Calculated properties

ThCdK2Te4 (P2/m) was studied in PBEsol, where its volume equals 35 Å³ per atom.
Mn3Te4 (C2/m) was studied in r2SCAN, where its elastic constant (C46) equals -1.4 GPa.
ordered SrS0.25Se0.75 (Pmmm) was studied in r2SCAN, where its lowest optical phonon at the zone centre (negative if imaginary) equals 72.14 cm⁻¹, its mean lattice thermal conductivity at 300 K equals 8.274 W/(m K) and its mean lattice thermal conductivity at 300 K with a single isotope of each element equals 8.476 W/(m K).
BiAsSe3 (P2_1/m) was studied in HSE06+SOC, where its undoped Seebeck coefficient with scattering by density of states (600 K) equals -497 μV/K and its undoped Seebeck coefficient with scattering by density of states (900 K) equals -312 μV/K.
Within r2SCAN+rVV10, the cubic Pt(100)/tetragonal Sr2TiO4(001) interface (remark: this method failed a lab check: work of separation) is found to have a work of separation of 1.46 J/m².
Ga2Au3Ca (P6_3/mmc) was studied in r2SCAN, where its quadrupole coupling size (Ga) equals 30.1 MHz and its highest NQR line (Ga) equals 15.0 MHz.
Within r2SCAN+U+rVV10, VCsI3 (P6_3/mmc) is found to have a bulk over shear modulus of 2.53, a longitudinal sound speed of 2.27 km/s, a transverse sound speed of 1.16 km/s, a mean sound speed of 1.29 km/s, a Debye temperature of 114 K and a minimum lattice thermal conductivity of 0.22 W/(m K).
Bi2Pd3Mg2 (R3m) was studied in r2SCAN, where its colour CIELAB (L*) equals 75, its colour CIELAB (a*) equals -4, its colour CIELAB (b*) equals 1 and its colour CIELAB (C*) equals 5.
TaPbSe2 (P-6m2) was studied in AM05, where its lattice constant a equals 3.426 Å and its lattice constant c equals 9.358 Å. Measurements on TaPbSe2 (P-6m2) find a = 3.45, c = 9.35 Å (alpha phase, hexagonal, X-ray diffraction).
Within HSE06, AuZrF6 (P-1) is found to have a sizes of the largest moments within atomic spheres (Au) of 0.65 μB.
PdCaPO6 (P312) was studied in r2SCAN, where its volume equals 11 Å³ per atom.
Within r2SCAN, Ag4SF (P-1) is found to have an electron effective mass of 0.42 electron masses.
Within r2SCAN, AlPt3V12 (Pmmm) (remark: metallic, and in good metals electrons carry most of the heat) is found to have a bulk over shear modulus of 1.77, a longitudinal sound speed of 6.12 km/s, a transverse sound speed of 3.47 km/s, a mean sound speed of 3.86 km/s, a Debye temperature of 481 K and a minimum lattice thermal conductivity of 1.3 W/(m K).
Zn2Cr2O7 (Cm) was studied in HSE06, where its calculated least direct gap equals 2.19 eV.
Within r2SCAN, largely disordered Sc3Al on top of amorphous HfO2, with 2 O/nm² at the interface (remark: a learned potential made the glass; this method failed its lab check) is found to have an effective work function of 3.387 eV.
LuBS3 (C2/m) was studied in r2SCAN+D3(BJ)-ATM+SOC, where its volume equals 17 Å³ per atom.
Within r2SCAN, Rb3K2AtO6 (C2/m) is found to have an energy above hull of 0.0 meV/atom, a density of 4.62 g/cm³ and a formation energy with spin-orbit coupling of -1.186 eV/atom.
Y2B5 (C2/c) was studied in r2SCAN, where its volume equals 13 Å³ per atom.
Within r2SCAN+SOC, AgMgGaSe3 (Cm) (remark: The undoped crystal's own electrons and holes change the coefficient by 10 μV/K or more up to 10¹⁹ per cm³ at 900 K, and the second set's often at heavier doping and lower temperature too. Those values hang on the gap, and on giving electrons and holes the same relaxation time. r2SCAN usually makes a gap too narrow. HSE06 gives these bands a gap of 1.30 eV) is found to have a undoped conductivity over relaxation time (600 K) of 0.0033 ×10¹⁸ per Ω m s and a undoped conductivity over relaxation time (900 K) of 0.069 ×10¹⁸ per Ω m s.
monolayer phosphorene on Al(110) was studied in r2SCAN+rVV10, where its unrelaxed work of separation equals 0.940 J/m², its spacing equals 2.485 Å and its work function of the contact equals 4.149 eV.
Nb2ScSi (P4/mmm) was studied in r2SCAN (remark: doubtful), where its mean Fermi velocity equals 3.062 10⁵ m/s.
Within r2SCAN, Zn4Tm8Ba5O21 (I4/m) (remark: 4f levels left out) is found to have an energy above hull of 0.0 meV/atom and a density of 8.41 g/cm³.
Ba3Ga2(HPO3)6 (R-3) was studied in r2SCAN, where its mean Bader basin volume (Ba) equals 24.1 Å³, its mean Bader basin volume (Ga) equals 6.7 Å³, its mean Bader basin volume (H) equals 10.2 Å³, its mean Bader basin volume (P) equals 3.6 Å³ and its mean Bader basin volume (O) equals 15.3 Å³.
Within r2SCAN with HSE06 band edges, Zn on Li's site in Li4SeO5 (C2/c) (site 8f at 0.2 0.34 0.15) (remark: further charges may be stable) is found to have an emission width at 300 K (hole capture at charge -1) of 0.70 eV.